First-principles data

DFT (r2SCAN) predicts that V5Be2B4 (Immm) has a formation energy from the elements of -0.62 eV per atom.
AM05+SOC predicts that SnPb2S3 (I4/mmm) (uniaxial strain ∥ [001]: +1.5%) has an energy difference ΔE with respect to the unstrained lattice of 2.222 meV/atom and a σ_uniaxial (tensile > 0) of 1.860 GPa.
r²SCAN+rVV10 predicts that TlPb3F9 (R-3) has a formation energy from the elements of -2.40 eV per atom.
hybrid DFT (HSE06) predicts that CI6Cl3 (Cm) has a calculated band gap Eg of 1.88 eV.
r²SCAN with the coupling to phonons gives AgCdAl8 (P4mm) a γ (r2SCAN) of 11.92 mJ/(mol K²).
DFT (r2SCAN) predicts that Hf2IrGe (Pmc21) has a net spin moment of 0.00 Bohr magnetons per atom.
Experiment gives HgGa2S4 (I-4) a band gap of 2.84 eV (defect chalcopyrite, 298 K). an optimally tuned hybrid with spin-orbit coupling gives defect chalcopyrite HgGa2S4 a calculated band gap Eg of 2.99 eV.
HSE06+D3 gives (C12H8Cl)Cl (P-1) a net spin moment of 0.00 Bohr magnetons per atom.
DFT (r2SCAN) predicts that Ce2GaB9 (Cmmm) has a calculated density of 5.38 g/cc, an energy above the convex hull of competing phases of 11 meV/atom and an E_coh of 6.14 eV per atom.
hybrid DFT (HSE06) predicts that MgCO3 (P2_13) has a calculated direct gap Eg^dir of 6.78 eV.
In the lab, Nb2SnC (P63/mmc) shows a density of 8.4 g/cm³. DFT (r2SCAN) predicts that Nb2SnC MAX phase has a calculated density of 8.25 g/cc and a N(EF) of 0.40 per eV per atom.
BEEF-vdW gives LaCrO4F (Pnma) a net spin moment of 0.00 Bohr magnetons per atom.
DFT (r2SCAN) predicts that In2PO2N (Cmc2_1) has a volume of 16.7 A^3/atom.
Measurements on KBO2 (R-3c) find a refractive index of 1.45 (at 589 nm, least principal value). r²SCAN, of the electrons alone, at long wavelengths gives KBO2 (Fd-3m) an index of refraction (n) of 1.705 and a birefringence Δn of 0.000.
DFT (LDA) gives NbMo3 (P2/m) a D(E) averaged from about 0.2 eV below to about 0.2 eV above EF of 0.499 states/eV per atom and an avg. Fermi velocity vF of 7.424 10⁵ m/s.
PET-OMAD-S (machine-learned potential) predicts that Pt3Ga (I4/mcm) has an isotropic shear modulus μ (Hill approximation) of 64.28 GPa, an isotropic Young's modulus in the Voigt–Reuss–Hill (VRH) scheme of 175.8 GPa, a C11 of 325.8 GPa, a C12 of 144.9 GPa, a C13 of 188.9 GPa and a C33 of 297.8 GPa.
When ZrTiO4 (orthorhombic alpha-PbO2 type, disordered, Pbcn) is measured, the formation enthalpy is -2015 kJ/mol (powder, 298 K, oxide-melt solution calorimetry with tabulated oxide enthalpies). DFT (r2SCAN) predicts that ZrTiO4 (Cmm2) has a formation energy from the elements of -3.46 eV per atom.
HSE06@PBE predicts that Ca4PdO6 (R-3c) (biaxially strained by -1.2% in the (0001) plane) has a calculated band gap Eg of 3.57 eV.
When SrGaSiH (P3m1) is measured, the volume is 19.00 Å³/atom (diffraction). DFT (r2SCAN) gives SrGaSiH (P3m1) a volume of 18.9 A^3/atom.
When FeSe2 (Pnnm) at ambient pressure is measured, the thermal conductivity is 7.96 W/(m K) (polycrystal, 99.7% dense, 300 K, less the electrons' part, laser flash). PET-OMat-S (machine-learned potential) gives marcasite-type FeSe2 (Pnnm) (at 4 GPa) a lattice thermal conductivity (κxx + κyy + κzz)/3 at room temperature of 32.67 W m-1 K-1 and an isotopically pure lattice thermal conductivity κ_pure at room temperature, averaged over x, y and z of 39.30 W m-1 K-1.
DFT (r2SCAN) predicts that NaCaYCdF8 (I-4m2) has a net spin moment of 0.00 Bohr magnetons per atom.
DFT (r2SCAN) predicts that KICl (I4/mmm) has a calculated density of 2.95 g/cc and an E_coh of 2.60 eV per atom.
linear response in PBEsol gives CaRhH3 (Pm-3m) an EPC constant λ of 0.15.
BLYP predicts that zinc-blende SiGe (F-43m) (-1% biaxial strain in the (001) plane) has an effective mass of electrons of 0.14 m_0.